First-principles data

alpha-pentatantalum trisilicide (Ta5Si3) by r²SCAN => energy above hull 0.0 meV/atom, cohesive energy 7.39 eV/atom, states at Fermi level 0.33 per eV per atom, unenhanced Sommerfeld coefficient 6.24 mJ/(mol K²), density 13 g/cm³, formation energy with spin-orbit coupling -0.678 eV/atom [measured: density = 13.06 g/cm³ (X-ray), formation enthalpy = -76 kcal/mol (298 K)]
CaCo3Si2 (P6/mmm) by r²SCAN => energy above hull 86 meV/atom, cohesive energy 4.64 eV/atom, states at Fermi level 0.46 per eV per atom, unenhanced Sommerfeld coefficient 6.54 mJ/(mol K²), density 5.57 g/cm³
FeMo12Si3 (Pmmm, No. 47) by r²SCAN => energy above hull 16 meV/atom, cohesive energy 5.62 eV/atom, states at Fermi level 0.49 per eV per atom, unenhanced Sommerfeld coefficient 18.4 mJ/(mol K²), density 9.16 g/cm³
Ru3YB2 (P6/mmm, No. 191) by r²SCAN => energy above hull 9 meV/atom, cohesive energy 6.40 eV/atom, states at Fermi level 0.60 per eV per atom, unenhanced Sommerfeld coefficient 8.46 mJ/(mol K²), density 8.76 g/cm³ [measured: Sommerfeld coefficient = 14.88 mJ/(mol K²) (at a low temperature, from the heat capacity, on a polycrystal)]
Zn2Ag4Ca (I4/mmm, No. 139) by r²SCAN => energy above hull 21 meV/atom, cohesive energy 2.53 eV/atom, states at Fermi level 0.36 per eV per atom, unenhanced Sommerfeld coefficient 5.88 mJ/(mol K²), density 7.79 g/cm³
Hg2NaBr (Cmcm, No. 63) by r²SCAN+rVV10 => energy above hull 92 meV/atom, cohesive energy 1.83 eV/atom, states at Fermi level 0.10 per eV per atom, unenhanced Sommerfeld coefficient 0.96 mJ/(mol K²), density 7.77 g/cm³, formation energy with spin-orbit coupling -0.799 eV/atom
Pt9RuFe2 (P4/mmm, No. 123) by r²SCAN => energy above hull 29 meV/atom, cohesive energy 5.75 eV/atom, states at Fermi level 0.78 per eV per atom, unenhanced Sommerfeld coefficient 22.1 mJ/(mol K²), density 18.42 g/cm³, formation energy with spin-orbit coupling -0.174 eV/atom
Cr4AcSe8 (R-3m, No. 166) by r²SCAN+rVV10 => energy above hull 70 meV/atom, cohesive energy 4.16 eV/atom, states at Fermi level 0.29 per eV per atom, unenhanced Sommerfeld coefficient 9.0 mJ/(mol K²), density 5.44 g/cm³, formation energy with spin-orbit coupling -1.050 eV/atom